Calculated properties

## Y2PbO2 [I4/mmm, No. 139]
r2SCAN meta-GGA results
volume: 20.6 Å³/atom

## MnKO2 [Pmn21, No. 31]
r2SCAN+U+rVV10 results
volume: 13.1 Å³/atom

## Ga3AlP4 [R3m]
DFT (PBEsol) results
volume: 20.2 Å³/atom

## NiPdS2 [P-4m2]
r2SCAN meta-GGA results
volume: 17.2 Å³/atom

## rock-salt TiC [Fm-3m, No. 225]
DFT (PBE) results
volume: 10.2 Å³/atom
experiment: volume 10.13 Å³/atom (diffraction)

## hcp Y [P63/mmc], +0.5% biaxial strain in the (0001) plane
DFT (PBEsol) results
volume: 31.6 Å³/atom
experiment: unstrained Y (P63/mmc): volume 33.18 Å³/atom (diffraction)

## SnGeSi4 [I-4m2], +1.5% biaxial strain in the (001) plane
DFT-LDA results
volume: 22.3 Å³/atom

## CuLuSe2 [P3m1, No. 156]
HSE06 hybrid DFT results
volume: 22.8 Å³/atom

## K2V2HCl5 [Amm2]
r2SCAN+U+rVV10 results
volume: 22.9 Å³/atom

## GaSrGeH [P3m1, No. 156], +0.5% biaxial strain in the (0001) plane
PET-OMAD-S+D3(BJ) (machine-learned potential) results
volume: 17.7 Å³/atom

## Be2C [Fm-3m]
DFT (PBEsol) results
volume: 6.7 Å³/atom
experiment: volume 6.77 Å³/atom (diffraction)

## RuPo2 [P-31m, No. 162]
r2SCAN+rVV10 results
volume: 25.9 Å³/atom

## PuLaOF5 [P-6m2, No. 187]
r2SCAN meta-GGA results
volume: 12.7 Å³/atom

## V2SiO4 [Pnma]
r2SCAN+U results
volume: 11.1 Å³/atom

## Co2ZrSi2 [I4/mmm, No. 139]
DFT (PBE) results
volume: 13.5 Å³/atom

## Pb2MgS2Se [I4/mmm, No. 139]
PET-OMAD-S (machine-learned potential) results
volume: 24.1 Å³/atom

## reidite (ZrSiO4) [I41/a]
PET-OMAD-S (machine-learned potential) results
volume: 9.8 Å³/atom
experiment: volume 9.81 Å³/atom (diffraction)

## Zr3Ru3SiAs2 [P-62m]
r2SCAN meta-GGA results
volume: 16.2 Å³/atom

## V3LiO4 [P21, No. 4]
r2SCAN+U results
volume: 9.4 Å³/atom

## LuH3 [Fm-3m]
r2SCAN meta-GGA results
volume: 7.7 Å³/atom

## Ag2BaTe2 [Pnma, No. 62]
r2SCAN+rVV10 results
volume: 29.7 Å³/atom

## alpha-quartz SiO2 [P3121, No. 152], -1% biaxial strain in the (0001) plane
non-SCC DFTB (tight binding) results
volume: 12.1 Å³/atom
experiment: unstrained SiO2 (P3121): volume 12.56 Å³/atom (diffraction)

## ZnYAsO [R-3m, No. 166]
r2SCAN meta-GGA results
volume: 17.4 Å³/atom

## KTaP2O8 [P-3, No. 147]
r2SCAN meta-GGA results
volume: 15.0 Å³/atom

## AlNaSiO4 [P63, No. 173], no spin
r2SCAN meta-GGA results
volume: 18.0 Å³/atom
experiment: AlNaSiO4 (P32): volume 13.44 Å³/atom (300 K, diffraction)

## Ti2CGe MAX phase, -1.5% uniaxial strain along [0001]
RPBE results
volume: 13.7 Å³/atom

## CeSi5 [Immm, No. 71]
DFT (PBE) results
volume: 17.6 Å³/atom

## antifluorite Mg2Sn [Fm-3m], at 1 GPa
DFT-LDA results
volume: 24.1 Å³/atom
experiment: Mg2Sn (Fm-3m) at ambient pressure: volume 25.80 Å³/atom (diffraction)

## MgHgSe2 [P-4m2]
DFT (PBEsol) results
volume: 27.5 Å³/atom

## Cu2Ge2SiAs4 [I-4m2, No. 119]
r2SCAN meta-GGA results
volume: 21.0 Å³/atom

## RhMgCaH6 [F-43m, No. 216]
r2SCAN meta-GGA results
volume: 9.1 Å³/atom

## Rb2ICl [P4/mmm]
DFT (PBEsol) results
volume: 42.8 Å³/atom